Computed values

crystal, symmetry, case, theory, remark, result, measured
Rh6NbHf, P-6m2, -, r2SCAN meta-GGA, -, avg. Im ε_inter for λ from 800 to 2500 nm 37, -
potassium dibromotetranitroplatinate(IV), P21/c, -, r2SCAN meta-GGA, -, shear modulus G 10.7 GPa; Young modulus 27.0 GPa; Poisson's ratio (μ) 0.26; theoretical density 3.56 g/cm³; hydrostatic bulk modulus 18.5 GPa; AU 0.34, -
Ti2HfN3, P63/mmc, -, r2SCAN meta-GGA, -, compression modulus 282 GPa, -
Ba4NiO6, R-3c, -, r2SCAN+U, -, "Ba c-axis RMS displacement at 298 K 0.089 Å; root mean square atomic displacement (Ba, ⊥ c, 298 K) 0.090 Å; Ni c-axis RMS displacement at 298 K 0.065 Å; root mean square atomic displacement (Ni, ⊥ c, 298 K) 0.068 Å; O c-axis RMS displacement at 298 K 0.091 Å; root mean square atomic displacement (O, ⊥ c, 298 K) 0.092 Å", -
alpha-boron, -, -, DFT (PBEsol), -, calculated lowest direct band-gap energy E_dir 1.652 eV, "B (amorphous): smallest direct gap 2.08 eV (298 K, onset of direct absorption, tentative assignment, 0.37 um film, optical absorption)"
TiSiC2(100), P-4m2, 7.9 Å thin film, MACE-MPA-0 (machine-learned potential), -, γ_surf 1.81 J/m², -
ZnCu2SiTe2S2(110), C2, "half a plane of Zn termination above S, from the bulk band edges", HSE06 hybrid DFT, -, E_vac − E_VBM 5.92 eV, -
Hf4SrS8, C2/m, -, r2SCAN+rVV10, -, real permittivity ε′ at 633 nm 4.6; imaginary permittivity ε″ at 633 nm 0.22, -
Mg4In5Al, P4/m, -, r2SCAN meta-GGA, -, shear modulus G 15.0 GPa; Young modulus 40.8 GPa; Poisson's ratio (μ) 0.36; theoretical density 5.15 g/cm³; hydrostatic bulk modulus 47.8 GPa; AU 0.18, -
AlIn3N4, Cm, valence-band holes, r2SCAN+SOC, "The undoped crystal's own electrons and holes change the coefficient by 10 μV/K or more up to 10¹⁹ per cm³ at 900 K, and the second set's often at heavier doping and lower temperature too. Those values, of which some even have their sign reversed, hang on the gap, and on giving electrons and holes the same relaxation time. r2SCAN usually makes a gap too narrow. HSE06 gives these bands a gap of 1.42 eV", Seebeck coefficient at 600 K and a carrier concentration of 1e+18 cm⁻³ 665 uV/K; Seebeck coefficient at 600 K and a carrier concentration of 1e+19 cm⁻³ 474 uV/K; Seebeck coefficient at 600 K and a carrier concentration of 1e+20 cm⁻³ 289 uV/K; Seebeck coefficient at 600 K and a carrier concentration of 1e+21 cm⁻³ 154 uV/K, -
ZnCo3Sc2, P63/mmc, -, r2SCAN meta-GGA, -, imaginary part of the interband dielectric function at 0.5 eV 61; imaginary part of the interband dielectric function at 0.75 eV 35; imaginary part of the interband dielectric function at 1 eV 40; imaginary part of the interband dielectric function at 1.25 eV 38; imaginary part of the interband dielectric function at 1.5 eV 29; imaginary part of the interband dielectric function at 2 eV 24, -
MgOF, C2/m, -, DFT (PBEsol), -, softest optical mode frequency at q = 0 (negative if unstable) 193.4 cm⁻¹; ε∞ (isotropic average) 2.593; orientationally averaged refractive index in the long-wavelength limit 1.610, -
Sn3Si2Ge2C3, Cm, -, r2SCAN+D3(BJ)-ATM, -, formation enthalpy 0.46 eV per atom, -
Pb5SnS4Se2, P-3m1, -, SOGGA, -, formation enthalpy -0.51 eV per atom, -
cobalt thiogallate, I-4, -, HSE06 hybrid DFT, -, calculated minimum vertical gap between the valence and conduction bands 3.21 eV, -
AlGa3Au2, P-4m2, -, r2SCAN meta-GGA, -, L* value 78; CIELAB a* 2; CIELAB yellow-blue coordinate b* -10; C* (CIELAB color) 10, -
CuC3N3H4Br, P-1, -, r2SCAN+rVV10, without LO-TO splitting, highest Γ-point phonon frequency 3259 cm⁻¹, -
MnLaBaSe3, Cmcm, -, r2SCAN+SOC, -, spin magnetization μ₀M 0.28 T, -
MoZn9Mg17O27(100), R3m, -, r2SCAN meta-GGA, -, γ_surf 0.84 J/m², -
AlPt2Hf2Sb, I-42d, -, r2SCAN+SOC, "The undoped crystal's own electrons and holes change the coefficient by 10 μV/K or more up to 10¹⁸ per cm³ at 900 K, and the second set's often at heavier doping and lower temperature too. Those values hang on the gap, and on giving electrons and holes the same relaxation time. HSE06 gives these bands a gap of 1.24 eV", Seebeck coefficient at zero doping and T = 600 K -165 uV/K; Seebeck coefficient at zero doping and T = 900 K -169 uV/K, -
CsLiHfS3, Cmcm, -, r2SCAN shifted to the HSE06 gap, -, calculated absorption onset energy minus bandgap 0.17 eV; energy at which direct absorption first reaches 10 per micrometre 3.23 eV; 589 nm absorption coefficient due to k-conserving transitions 0.00 per μm; ideal solar cell efficiency for a 0.5 μm thick absorber with direct absorption only 8.6 %, -
As2S5, C2/c, -, r2SCAN and r2SCAN+rVV10, -, high-frequency relative permittivity 6.89; ionic contribution to the dielectric constant 2.37; refractive index 2.62; double refraction 0.948; below-gap reflectance 0.201; electronic polarizability αe 27.8 Å³ per formula unit, As2S5 (amorphous): refractive index 2.2 (at 633 nm)
W3Nb, Fm-3m, -, r2SCAN meta-GGA, -, net magnetic moment μ 0.00 Bohr magnetons per atom, -
Zn2SbTi3O8, R-3m, under biaxial strain of +2% in the (10-10) plane, r2SCAN+SOC, -, density of states within about 0.4 eV of the Fermi energy 0.363 states/eV per atom, -
PdKRbBr4, Pmmm, at 6 GPa, DFT-LDA, -, softest optical mode frequency at q = 0 (negative if unstable) 73.57 cm⁻¹, -
FeMnKCl6, P312, -, r2SCAN+U+rVV10, -, manganese site moment 4.47 Bohr magnetons; iron site moment -4.07 Bohr magnetons; chlorine site moment -0.08 Bohr magnetons, -
GdFr2F6, P-62m, -, r2SCAN meta-GGA, -, imaginary part of the interband dielectric function at 3 eV 0.00; imaginary part of the interband dielectric function at 5 eV 0.00, -
B19 AuTi martensite, -, under biaxial strain of +1.5% in the (001) plane, HSE06 hybrid DFT, -, mean atomic volume 17.2 A^3/atom, unstrained AuTi (Pm-3m): volume 17.23 Å³/atom (diffraction)
hexagonal Ho (10-11)/cubic RhSi (100) interface, -, -, r2SCAN+rVV10, -, interfacial work of separation 3.47 J/m²; minimum distance across the interface d_min 2.70 Å; contact potential difference Φ(Ho) − Φ(RhSi) -1.26 eV, -
amorphous Sc40O60, -, "interstitial Na atom (Na_i), site average, Fermi energy at the valence-band edge, relative to body-centred cubic sodium", r2SCAN meta-GGA, the same calculation in HSE06 failed its lab check; a learned potential made the glass, formation energy E^f[X^q] at q = +1 -3.17 eV; formation energy E^f[X^q] at q = 0 0.77 eV, -
AlCa3Sb3, Pnma, -, r2SCAN meta-GGA, -, theoretical density 4.10 g/cm³; energy relative to competing phases -15 meV atom⁻¹; atomisation energy per atom 3.52 eV per atom, "density 4.14 g/cm³ (orthorhombic, calculated from X-ray cell)"
PtGe2Te2Se2, C2/m, -, r2SCAN+SOC, "The undoped crystal's own electrons and holes change the coefficient by 10 μV/K or more up to 10¹⁸ per cm³ at 300 K, up to 10¹⁹ at 600 K and up to 10²⁰ at 900 K, and the second set's often at heavier doping and lower temperature too. Those values, of which some even have their sign reversed, hang on the gap, and on giving electrons and holes the same relaxation time. r2SCAN usually makes a gap too narrow. HSE06 gives these bands a gap of 0.40 eV", Seebeck coefficient at zero doping and 300 K with 1/τ(E) ∝ DOS(E) -216 uV/K; Seebeck coefficient at zero doping and 600 K with 1/τ(E) ∝ DOS(E) -116 uV/K; Seebeck coefficient at zero doping and 900 K with 1/τ(E) ∝ DOS(E) -71 uV/K, -